Computed values

Compound & Symmetry & Case & Functional & Remark & Top optical phonon [cm-1] & measured \\
\hline
trigonal AlNaS2 & P-3m1, #164 & - & PET-MAD-S 1.6 (machine-learned potential) & without LO-TO splitting & 456 & - \\
orthorhombic HfGeS3 & Pnma, #62 & - & r²SCAN+rVV10 & without LO-TO splitting & 345 & - \\
monoclinic ZnMgCd4Se5Te & Cm, #8 & under biaxial strain of -1% in the (001) plane & PET-OMat-S (machine-learned potential) & without LO-TO splitting & 286 & - \\
rhombohedral Cd8S6SeTe & R3m, #160 & - & PET-OMAD-S (machine-learned potential) & without LO-TO splitting & 292 & - \\
Cu3Au-type CdPt3 & - & same cell size and shape as Pt3Ag & MACE-MPA-0 (machine-learned potential) & without LO-TO splitting & 191 & - \\
rhombohedral BiKTe2 & R-3m, #166 & - & PBEsol & without LO-TO splitting & 130 & - \\
tetragonal AlCuSiSe4 & I-4, #82 & - & PBEsol & without LO-TO splitting & 411 & - \\
CdPt5P & P4/mmm & - & HSEsol & without LO-TO splitting & 344 & - \\
triclinic C8H6F3NO & P-1, #2 & pressurized to 3 GPa & PET-OMat-S+D3(BJ) (machine-learned potential) & without LO-TO splitting & 3332 & - \\
tetragonal AgSrSCl & P4/nmm, #129 & -2.4% [001] uniaxial strain & r²SCAN & without LO-TO splitting & 268 & - \\
monoclinic C18H8N4O2 & C2/m, #12 & pressurized to 4 GPa & HSE06+D3(BJ) & without LO-TO splitting & 3268 & - \\
cubic CdFe4Ta & F-43m, #216 & - & PBEsol & without LO-TO splitting & 366 & - \\
InPCl6 & P312 & - & rVV10 & without LO-TO splitting & 317 & - \\
orthorhombic Zn4SSe2Te & Pmm2, #25 & - & PBEsol & without LO-TO splitting & 286 & - \\
cubic SnAgPd2 & Fm-3m, #225 & - & SevenNet-0 (machine-learned potential) & without LO-TO splitting & 127 & - \\
hexagonal Ga3IrMg3Ge2 & P-62m, #189 & - & MACE-MPA-0 (machine-learned potential) & without LO-TO splitting & 195 & - \\
hexagonal NbKO2 & P6_3/mmc, #194 & - & r²SCANh & without LO-TO splitting & 690 & - \\
cubic Zr4Cu3SrO12 & Im-3, #204 & - & r²SCAN & without LO-TO splitting & 703 & - \\
monoclinic silica & P2_1/c, #14 & under biaxial strain of +0.75% in the (100) plane & r²SCAN & without LO-TO splitting & 1206 & unstrained SiO2 (rutile (stishovite), P42/mnm): highest zone-centre phonon = 967 cm⁻¹ (Raman scattering) \\
hexagonal Ru7Mo & P-6m2, #187 & - & PBEsol & without LO-TO splitting & 261 & - \\
orthorhombic TiZr2NbN2 & Amm2, #38 & - & PET-OMat-S (machine-learned potential) & without LO-TO splitting & 543 & - \\
cubic TaCrF6 & Fm-3m, #225 & - & r²SCAN+U & has imaginary modes; without LO-TO splitting & 576 & - \\
Mg2ZrTiN4 & P2/m & - & r²SCAN & has imaginary modes; without LO-TO splitting & 700 & - \\
cubic gallium antimonate & F-43m, #216 & - & r²SCAN & doubtful: two programs disagree under PBEsol; without LO-TO splitting & 1013 & - \\
hexagonal SmLiGe & P-62m, #189 & - & r²SCAN & without LO-TO splitting & 369 & - \\
orthorhombic ordered In0.6Al0.4As & Imm2, #44 & - & PBEsol & without LO-TO splitting & 342 & - \\
tetragonal CuBa2O2F2 & I4/mmm, #139 & +5.4% shear, axes [110] and [001] & r²SCAN & without LO-TO splitting & 529 & - \\
tetragonal ordered Sc0.5Al0.5N & P4/mmm, #123 & under biaxial strain of +1.2% in the (001) plane & PBEsol & without LO-TO splitting & 639 & - \\
GaAl7N8 & Cmmm & -2% biaxial strain in the (001) plane & PBEsol & without LO-TO splitting & 806 & - \\
cubic BiRh4Mn4Sb3 & P-43m, #215 & - & PBEsol & without LO-TO splitting & 225 & - \\
monoclinic HgAg2SiSeTe3 & Cm, #8 & - & PBEsol & without LO-TO splitting & 381 & - \\
monoclinic NbFeTe3 & P2_1/m, #11 & - & PBEsol+U & without LO-TO splitting & 262 & - \\